DFT results

We ran DFT-r2SCAN on a neutral As vacancy in As2 Nb1 (C2/m) (under As-rich conditions, 4i site with fractional coordinates 0.14, 0, 0.53) and found that its unrelaxed formation energy is 2.88 eV and its change of net moment is 0.0 μB.
When Al1 In2 (C2/c) is calculated with DFT-r2SCAN, the states at the Fermi level per eV per atom of its element (In 5s) is 0.13, the states at the Fermi level per eV per atom of its element (In 5p) is 0.29 and the states at the Fermi level per eV per atom of its element (Al 3p) is 0.25.
When Fe1 N1 (F-43m) is calculated with r2SCAN, quasi-harmonic to first order, the mean linear thermal expansion at 300 K by r2SCAN is 1.3 10⁻⁶/K, the mean linear thermal expansion from 300 to 1000 K by r2SCAN is 2.5 10⁻⁶/K, the mean Grüneisen parameter at 300 K by r2SCAN is 0.23 and the thermal pressure coefficient at 300 K by r2SCAN is 0.67 MPa/K.
We ran r2SCAN+U on Co2 O4 Sr1 (Pmmn) and found that its gap slope with pressure is 8.7 meV/GPa, its calculated gap slope with log volume is -1.36 eV, its calculated least direct gap slope with log volume is -0.80 eV and its hydrostatic bulk modulus is 156 GPa.
We ran r2SCAN+rVV10 on an Ag(111)/MoSi-ended Mo3Si(001) stack and found that its work of separation is 2.61 J/m², its work of adhesion (at most twice the metal's surface energy) is 2.48 J/m², its contact angle is 0 degrees and its spacing is 2.37 Å.
When Al1 Sb4 Sn1 Zr10 (I422) is calculated with DFT-r2SCAN, the resistivity times mean free path along worst axis is 50.9 ×10⁻¹⁶ Ω m².
When N5 Nb3 Ta1 V1 (P3m1) is calculated with DFT-PBEsol (remark: doubtful), the resistivity from phonons at 300 K (in the basal plane) is 29.88 μΩ cm, the resistivity from phonons at 300 K (along c) is 65.16 μΩ cm, the electron-phonon coupling constant λ is 0.107 and the electrons' mean free path at 300 K is 21.07 nm.
We ran DFT-r2SCAN on Mo3 Nb1 V1 W1 (P21/m) and found that its absorption of a small sphere in water (400 to 700 nm) is 10 μm²/μm³ and its absorption of a small sphere in water (700 to 1350 nm) is 3.8 μm²/μm³.
We ran r2SCAN+rVV10 on Bi2 Cs2 In1 Na1 (Ibam) and found that its electrons per atom (filled shells, Cs 5p) is 6.0, its band centre from the valence band top (filled shells, Cs 5p) is -9.68 eV, its electrons per atom (filled shells, In 5s) is 1.2, its band centre from the valence band top (filled shells, In 5s) is -5.11 eV, its electrons per atom (filled shells, In 5p) is 1.9 and its electrons per atom (filled shells, Bi 6s) is 1.7.
When Ba2 Cu3 O6 Tm1 (P4/mmm) is calculated with r2SCAN+U (remark: 4f levels left out), the calculated band gap is 0.93 eV.
When Cu1 Ni1 P2 Zr4 (Pm) is calculated with DFT-r2SCAN, the quadrupole coupling size (Cu) is 15.1 MHz and the highest NQR line (Cu) is 7.88 MHz.
When Au2SbS2 (C2/m) is calculated with HSE06 with spin–orbit coupling, the undoped conductivity over relaxation time (best conducting, 600 K) is 0.00027 ×10¹⁸ per Ω m s, the undoped conductivity over relaxation time (best conducting, 900 K) is 0.024 ×10¹⁸ per Ω m s, the undoped conductivity over relaxation time (second, 600 K) is 6.8e-05 ×10¹⁸ per Ω m s, the undoped conductivity over relaxation time (second, 900 K) is 0.0058 ×10¹⁸ per Ω m s, the undoped conductivity over relaxation time (third, 600 K) is 1.8e-05 ×10¹⁸ per Ω m s and the undoped conductivity over relaxation time (third, 900 K) is 0.0012 ×10¹⁸ per Ω m s.
When a Ge antisite on the Sb site in Ge1 Sb2 Te4 (R3m) (3a site (0, 0, 0.24), most favorable growth conditions for the defect) is calculated with r2SCAN+rVV10 with HSE06 band edges (remark: Its formation energy is below zero at every Fermi level, so either the crystal takes up this defect in bulk, or a competing phase that would limit it isn't listed), the formation energy with Fermi level in mid gap is -0.47 eV.
When Ag1 Al1 Cu1 In1 Te4 (I-4) is calculated with DFT-PBEsol, the elastic constant C33 is 67.53 GPa, the elastic constant C44 is 26.11 GPa, the Poisson's ratio (Hill average) is 0.334, the longitudinal speed of sound in a polycrystal is 3.652 km/s, the transverse speed of sound in a polycrystal is 1.822 km/s and the elastic Debye temperature is 196.7 K.
When Sb2AsSe (Cm) is calculated with r2SCAN+D4, the calculated band gap is 0.00 eV.
We ran DFT-r2SCAN on K1 La1 O4 Si1 (Pnma) and found that its electron density of states mass is 6.5 m_e, its effective density of conduction states at 300 K is 4.2e+20 per cm³, its distance to the next conduction band is 0.00 eV, its hole mass is 2.5 m_e, its hole density of states mass is 4.2 m_e and its effective density of valence states at 300 K is 2.1e+20 per cm³.
We ran DFT-r2SCAN on Cu2 Ga1 Te4 Y1 (P2/m) and found that its lowest optical phonon at the zone centre (negative if imaginary) is -50.23 cm⁻¹.
When NaCd4P3 (R-3m) is calculated with DFT-r2SCAN, the elastic constant (C11) is 107 GPa, the elastic constant (C12) is 45.3 GPa, the elastic constant (C13) is 22.5 GPa, the elastic constant (C33) is 54.9 GPa, the elastic constant (C44) is 19.4 GPa and the elastic constant (C14) is -2.3 GPa.
We ran r2SCAN+D4 on the (001) surface of ZrBi3 (I4/mcm) and found that its surface energy is 0.31 J/m².
We ran r2SCAN+U on ilmenite-type CuVO3 (R-3) and found that its net magnetic moment is 0.00 μB per atom.
We ran r2SCAN+U on szomolnokite (FeSO4·H2O) and found that its net magnetic moment is 0.00 μB per atom.
We ran r2SCAN with spin–orbit coupling on p-type transport in Al4 O8 Si1 (C2/m) (remark: The holes are so heavy that they may hop rather than move in bands, which the calculation assumes) and found that its highest power factor over relaxation time (300 K) is 7.7 ×10¹⁰ W/(m K² s), its highest power factor over relaxation time (600 K) is 13 ×10¹⁰ W/(m K² s) and its highest power factor over relaxation time (900 K) is 16 ×10¹⁰ W/(m K² s).
We ran DFT-PBEsol on Cd1 Cu2 S4 Si1 (Pmn21) and found that its volume is 18.7 Å³ per atom. In experiments on Cd1 Cu2 S4 Si1 (Pmn21), the volume is 19.24 Å³/atom (diffraction).
When Ca1 F6 Mn1 (R-3) (+0.5% (0001) biaxial strain) is calculated with HISS, the largest spin moment on one atom is 2.653 μB.